DFT results

| Crystal | Space group | System | experiment | Theory | Remark | Result |
|---|---|---|---|---|---|---|
| K3Cr2P3S12 | P21/c | - | - | r2SCAN+D3 | in its own antiferromagnetic order | magnetization M 0.00 Bohr magnetons per atom |
| Fm-3m TiN(100) on Pm-3m KZnF3(100) | - | - | - | r2SCAN+rVV10 with HSE06 band edges | this method failed a lab check: a barrier's change between two metals on one substrate | n-type SBH 0.564 eV; p-type SBH 5.81 eV |
| tellurium disulfide | C2 | 300 K | - | r2SCAN+rVV10 | - | phonon frequency below which 50% of the heat is carried 41 cm⁻¹; phonon frequency below which 90% of the heat is carried 100 cm⁻¹ |
| Ba2SeH2 | I4/mmm | (100) biaxial strain, ε∥ = +1%, ε⊥ = 0 | - | PET-OMat-S+D3(BJ) (machine-learned potential) | without LO-TO splitting | highest optical phonon frequency at Γ 827 cm⁻¹ |
| rubidium scandium telluride RbScTe2 | R-3m | under uniaxial strain of -0.5% in the [1-100] direction | - | r²SCAN | - | minimum optical phonon frequency ω_min at the Γ point (imaginary modes negative) 67.60 cm⁻¹; average high-frequency dielectric constant 6.899; n_avg (long-wavelength limit, mean over directions) 2.627 |
| CsCl-type RhIn | - | Fe-for-In substitution (FeIn), site fraction 1/16 | - | PBEsol | - | DOS near EF (about ±0.4 eV) 0.546 states/eV per atom; electron spin polarization in an energy window around EF -14.21 %; total spin moment ms of the cell 3.816 μ_B; largest single-site spin moment (m_max) 3.245 μ_B |
| C13H11CoNO6 | P-1 | - | - | r2SCAN+rVV10 | - | E_VBM − E_VBM(opposite spin) 0.52 eV; spin splitting between the conduction band edges 0.27 eV |
| strontium zinc gallium silicide Sr2Zn4GaSi3 | P-4m2 | - | - | r²SCAN | - | λ at the reflectance dip 720 nm; dip reflectivity R_dip 41 % |
| Fe-Co compound Fe3Co | P-1 | - | Fe3Co (phase not stated): saturation magnetisation = 2.504 T (298 K) | r2SCAN+SOC | - | MAE per unit volume 0.18 MJ/m³; magnetic anisotropy ΔE 0.013 meV per magnetic atom; μ₀H_K 0.18 T; dimensionless magnetic hardness (κ) 0.19; BH_max limit 338 kJ/m³; μ₀M_spin 2.50 T |
| Sc-Zr-Ni compound Sc3Zr2Ni2 | C2/m | - | - | r²SCAN | - | absolute value of the nuclear quadrupole coupling constant of nickel 17.8 MHz; highest NQR transition frequency for Ni 9.04 MHz |
| barium bismuth vanadium oxide Ba2BiVO6 | Cmc2_1 | - | - | r²SCAN | - | pressure coefficient of the band gap dE_g/dP -23.2 meV/GPa; calculated bandgap volume deformation potential αV 0.89 eV; calculated change in the smallest direct energy gap per unit volumetric strain 0.79 eV; bulk modulus B 38.2 GPa |
| indium monosulfide | Pnnm | biaxial ε∥ = -4.5%, (010) plane | unstrained InS (Pnnm): smallest direct gap = 2.45 eV (single crystal, 290 K, electroreflectance) | HSE06 | doubtful: the result may owe much to the strain of another method's geometry | calculated smallest direct gap 2.262 eV |
| Mg-In-Ga compound Mg6In5Ga | Cmmm | - | - | r²SCAN | - | electric field gradient Vzz at Ga -3.26 ×10²¹ V/m²; electric field gradient asymmetry η at the gallium nucleus 0.17; absolute value of the nuclear quadrupole coupling constant of gallium 13.5 MHz; highest NQR transition frequency for Ga 6.78 MHz |
| laurite (ruthenium disulfide) | - | structure relaxed at the r²SCAN level | band gap = 1.38 eV | PBEsol with its own U and V | - | calculated band gap 1.35 eV |
| Cd3SeC3 | P-6m2 | - | - | vdW-DF3-opt2 | - | calculated band gap 0.00 eV |
| Ti-W-Ga compound Ti3WGa2 | P4/mmm | - | - | r²SCAN | - | N(EF) 0.44 per eV per atom |
| V-W-Mo compound V6WMo5 | Immm | - | - | r²SCAN | - | plasma frequency ωp 7.29 eV; vF,rms 6.89 ×10⁵ m/s; electrical resistivity times electron MFP 6.75 ×10⁻¹⁶ Ω m²; lowest plasma frequency ωp 6.82 eV; maximum plasma energy ħω_p 7.71 eV; ρλ product along the best axis 6.07 ×10⁻¹⁶ Ω m² |
| BaAg2SiTe4 | I222 | - | - | r2SCAN+rVV10 | - | solar energy absorption of an opaque layer 70 %; daylight transmission at 10 nm thickness 54 %; width of the hyperbolic region 0.00 eV; mean imaginary dielectric constant ε₂ due to interband transitions at wavelengths of 800 to 2500 nm 0.35 |
| CsCl-type ScZn | - | - | - | r²SCAN | - | N(EF) 0.75 per eV per atom |
| cesium rubidium copper fluoride CsRbCuF4 | Cmcm | - | - | r2SCAN+U | - | electric field gradient Vzz at Cs -0.53 ×10²¹ V/m²; electric field gradient asymmetry η at the cesium nucleus 0.64; absolute value of the nuclear quadrupole coupling constant of cesium 0.044 MHz; highest NQR transition frequency for Cs 0.009 MHz; electric field gradient Vzz at Rb 0.94 ×10²¹ V/m²; electric field gradient asymmetry η at the rubidium nucleus 0.08 |
| HgCd2Se2S | Cmc2_1 | mobile electrons | - | HSE06+SOC | - | Seebeck coefficient at 300 K and a carrier concentration of 1e+18 cm⁻³ -207 μV K⁻¹; Seebeck coefficient at 300 K and a carrier concentration of 1e+19 cm⁻³ -68 μV K⁻¹ |
| a-Ga40O60 | - | interstitial Ag atom (Ag_i), site-averaged | - | HSE06 | this method missed its lab check; a learned potential made the glass; only 2 of 6 sites gave a value | vertical charge transition level above the VBM, charge +2 to +3 -0.54 eV; E_CBM − ε_vert(+2→+3) 4.27 eV |
| barium magnesium arsenide BaMg2As2 | I4/mmm | - | - | r2SCAN+rVV10 | - | average Ba Bader charge 1.41 e; average Mg Bader charge 1.58 e; average As Bader charge -2.28 e |
| scandium tantalum oxide Sc3TaO | Pm-3m | - | - | HSE06 | - | volume 17.4 Å³/atom |
| rubidium potassium cobalt oxide RbKCoO3 | P2_1/m | - | - | r²SCAN | - | average spin moment per Co atom including induced moments 2.9 μ_B |
| hafnium platinum silicide HfPt2Si2 | I4/mmm | - | - | TM | - | DOS near EF (about ±0.2 eV) 0.570 states/eV per atom |
| Sc3MgC | Pm-3m | (100) surface | - | r²SCAN | - | surface energy σ 1.20 J m⁻² |
| calcium scandium platinum arsenide Ca2ScPt7As3 | I-4m2 | - | - | r²SCAN | - | Pt–As nearest-neighbor distance 2.38 Å; nearest-neighbour Pt–Pt distance 2.82 Å; Sc–Pt nearest-neighbor distance 2.82 Å; Ca–Pt nearest-neighbor distance 3.09 Å |
| Sr2GeSe2S2 | Ama2 | - | - | r2SCAN+rVV10 | - | average self-force constant of Sr 70 N/m; average self-force constant of Ge 246 N/m; average self-force constant of Se 101 N/m; average self-force constant of S 124 N/m |
| La4RhIrTe2 | P2/m | - | - | r2SCAN+rVV10 | - | electric field gradient Vzz at Rh -3.66 ×10²¹ V/m²; electric field gradient asymmetry η at the rhodium nucleus 0.08 |
| Sc-Ni-Ru compound Sc5NiRu4 | P4/mmm | - | - | r²SCAN | - | Sc–Ru nearest-neighbor distance 2.71 Å; Sc–Ni nearest-neighbor distance 2.76 Å |
| amorphous Zr56P25Ir14Si5 | - | - | - | r²SCAN | a learned potential made the glass | harmonic specific heat at 500 K 0.278 J/(g K); harmonic specific heat at 600 K 0.280 J/(g K) |